| compound | space group | case | method | remark | smaller of the magnetic-ion shares of the valence and conduction band edge states in DMFT, taken as 0 when no gap exists or a wide band sets it [%] | electronic heat capacity coefficient by DMFT [mJ/(mol K²)] | experiment |
|---|---|---|---|---|---|---|---|
| orthorhombic La3NiGe2 | Pnma, No. 62 | - | PBEsol+DMFT at 600 K with a fixed double counting | - | 0.00 | 16.14 | - |
| L12 Ni3Ge | - | double counting: fixed, bands: pbesol, kelvin: 600 | PBEsol+DMFT at 600 K with a fixed double counting | - | 0.00 | 7.80 | - |
| FeGa4Al | I4/mcm | - | r²SCAN+DMFT at 600 K with a fixed double counting | - | 0.00 | 15.6 | - |
| orthorhombic Fe3B | - | - | PBEsol+DMFT at 600 K with a fixed double counting | - | 0.00 | 67.6 | - |
| tetragonal Ti2Co2NiCuZnIn | P4/nmm, No. 129 | double counting: fixed, bands: r2scan, kelvin: 600 | r²SCAN+DMFT at 600 K with a fixed double counting | - | 0.00 | 25.6 | - |
| tetragonal Fe9ZnAl17 | I4mm, No. 107 | double counting: fixed, bands: r2scan, kelvin: 600 | r²SCAN+DMFT at 600 K with a fixed double counting | - | 0.00 | 16 | - |
| monoclinic Ca3LaNi2 | C2/m, No. 12 | - | r²SCAN+DMFT at 600 K with a fixed double counting | - | 0.00 | 11.82 | - |
| orthorhombic Ti4BeN2 | Cmcm, No. 63 | - | PBEsol+DMFT at 600 K with a fixed double counting | - | 0.00 | 7.42 | - |
| orthorhombic MnB | Cmcm, No. 63 | - | r²SCAN+DMFT at 600 K with a fixed double counting | - | 0.00 | 19.4 | MnB (Pnma): Sommerfeld coefficient = 5.48 mJ/(mol K²) |
| hexagonal YCoGe | P-62m, No. 189 | - | PBEsol+DMFT at 600 K with a fixed double counting | - | 0.00 | 9.6 | YCoGe (Pnma): Sommerfeld coefficient = 6.6 mJ/(mol K²) (below 10 K, from the specific heat, on a single crystal) |
| Dy3Co3Cu | Cmcm | - | r²SCAN+DMFT at 600 K with a fixed double counting | 4f levels left out | 0.00 | 34.79 | - |
| spinel Co3Se4 | Fd-3m | - | PBEsol+DMFT at 600 K with a fixed double counting | - | 0.00 | 23.17 | - |
| hexagonal Zr3Co3GaSi2 | P-62m, No. 189 | double counting: fixed, bands: pbesol, kelvin: 600 | PBEsol+DMFT at 600 K with a fixed double counting | - | 0.00 | 42.3 | - |
| Cr3B4 | Immm | - | r²SCAN+DMFT at 600 K with a fixed double counting | - | 0.00 | 18.9 | - |
| orthorhombic Fe2NiB | Pnma, No. 62 | - | PBEsol+DMFT at 600 K with a fixed double counting | - | 0.00 | 50.4 | - |
| orthorhombic LaNi2Al3 | Cmcm, No. 63 | - | r²SCAN+DMFT at 600 K with a fixed double counting | - | 0.00 | 7.2 | - |